Computed values

Calculations on trigonal ordered AgMg2.5Cd1.5Br9 (P321, no. 150) (temperature: 300) with PET-OMAD, anharmonic (SCPH), at 300 K, on a structure that the potential relaxed and DFT didn't yield a mean atomic volume at 300 K by SCPH with a machine-learned force field (MLFF) of 27.78 Å³/atom and a vibrational entropy at 300 K from SCPH with a machine-learning potential of 606 J/(mol K).
With PET-OMAD, anharmonic (SCPH), at 300 K, on a structure that the potential relaxed and DFT didn't, we obtain for Ba2SiSe2S2 (P21/m) (temperature: 300) a mean atomic volume at 300 K by SCPH with a machine-learned force field (MLFF) of 28.37 Å³/atom and a vibrational entropy at 300 K from SCPH with a machine-learning potential of 261.8 J/(mol K).
Calculations on orthorhombic Ag3PSe4 (Pmn21, no. 31) (temperature: 300) with PET-MAD, anharmonic (SCPH), at 300 K, on a structure that the potential relaxed and DFT didn't yield a mean atomic volume at 300 K by SCPH with a machine-learned force field (MLFF) of 24.73 Å³/atom and a vibrational entropy at 300 K from SCPH with a machine-learning potential of 341.6 J/(mol K).
Calculations on chalcopyrite AlAgSe2 (I-42d, no. 122) (temperature: 300) with PET-OMAD, anharmonic (SCPH), at 300 K, on a structure that the potential relaxed and DFT didn't yield a mean atomic volume at 300 K by SCPH with a machine-learned force field (MLFF) of 24.22 Å³/atom and a vibrational entropy at 300 K from SCPH with a machine-learning potential of 151.6 J/(mol K). In the lab, it shows a volume of 23.83 Å³/atom (diffraction).
Calculations on β-Al2Ca3N4 (temperature: 300) with PET-OMAD, anharmonic (SCPH), at 300 K, on a structure that the potential relaxed and DFT didn't yield a mean atomic volume at 300 K by SCPH with a machine-learned force field (MLFF) of 13.29 Å³/atom and a vibrational entropy at 300 K from SCPH with a machine-learning potential of 158.4 J/(mol K). When Al2Ca3N4 (C2/c) is measured, the volume is 13.42 Å³/atom (293 K, diffraction).
Calculations on orthorhombic InAgSeS (I212121, no. 24) (temperature: 300) with PET-MAD, anharmonic (SCPH), at 300 K, on a structure that the potential relaxed and DFT didn't yield a mean atomic volume at 300 K by SCPH with a machine-learned force field (MLFF) of 26.29 Å³/atom and a vibrational entropy at 300 K from SCPH with a machine-learning potential of 164.8 J/(mol K).
With PET-OMat, anharmonic (SCPH), at 300 K, on a structure that the potential relaxed and DFT didn't, we obtain for tetragonal CoNdSi3 (I4mm, no. 107) (temperature: 300) a mean atomic volume at 300 K by SCPH with a machine-learned force field (MLFF) of 16.59 Å³/atom and a vibrational entropy at 300 K from SCPH with a machine-learning potential of 133.5 J/(mol K).
Calculations on rhombohedral Sc2N (R-3m, no. 166) (temperature: 300) with PET-OMAD, anharmonic (SCPH), at 300 K, on a structure that the potential relaxed and DFT didn't yield a mean atomic volume at 300 K by SCPH with a machine-learned force field (MLFF) of 15.66 Å³/atom and a vibrational entropy at 300 K from SCPH with a machine-learning potential of 58.8 J/(mol K).
Calculations on Ag2Mg5Cd3I12Br6 (P321) (temperature: 300) with PET-OMAD, anharmonic (SCPH), at 300 K, on a structure that the potential relaxed and DFT didn't yield a mean atomic volume at 300 K by SCPH with a machine-learned force field (MLFF) of 31.72 Å³/atom and a vibrational entropy at 300 K from SCPH with a machine-learning potential of 1330 J/(mol K).
With PET-MAD, anharmonic (SCPH), at 300 K, on a structure that the potential relaxed and DFT didn't, we obtain for orthorhombic In2CsSbAs (Pmmn, no. 59) (temperature: 300) a mean atomic volume at 300 K by SCPH with a machine-learned force field (MLFF) of 35.55 Å³/atom and a vibrational entropy at 300 K from SCPH with a machine-learning potential of 253.5 J/(mol K).
With PET-MAD, anharmonic (SCPH), at 300 K, on a structure that the potential relaxed and DFT didn't, we obtain for Li2SrGeS4 (I-42m) (temperature: 300) a mean atomic volume at 300 K by SCPH with a machine-learned force field (MLFF) of 21.37 Å³/atom and a vibrational entropy at 300 K from SCPH with a machine-learning potential of 221.6 J/(mol K). Measurements on it find a volume of 20.73 Å³/atom (293 K, diffraction).
With PET-OMat, anharmonic (SCPH), at 300 K, on a structure that the potential relaxed and DFT didn't, we obtain for cubic FeO (Fm-3m, no. 225) (temperature: 300) a mean atomic volume at 300 K by SCPH with a machine-learned force field (MLFF) of 10.81 Å³/atom and a vibrational entropy at 300 K from SCPH with a machine-learning potential of 48.8 J/(mol K). Experimentally, it has a volume of 10.12 Å³/atom (298 K, diffraction) and a standard entropy of 60.75 J/(mol K) (wüstite, 298.15 K, actual composition about Fe0.95O).